Calculated properties

compound  symmetry  case  functional  result  observed
berndtite (tin disulfide)  P-3m1  +1% biaxial strain in the (0001) plane  PBE+D3(BJ)  lattice parameter a 3.705 Å; unit cell dimension c 5.748 Å; calculated density 4.444 g/cm3; avg. NN distance rNN 2.593 Å; shortest Sn–neighbor distance in the first coordination shell 2.593 Å; first-shell Sn bond distance (max.) 2.593 Å  unstrained SnS2 (hexagonal, P-3m1): density 4.5 g/cm³; unstrained SnS2 (trigonal layered, P-3m1): a = 3.646, c = 5.893 Å (single crystal, single-crystal XRD)
SrGaGeH  P3m1  -  PBEsol  lattice parameter a 4.199 Å; unit cell dimension c 4.869 Å; calculated density 5.159 g/cm3; average distance from Ge to its 3 nearest neighbors 2.493 Å  -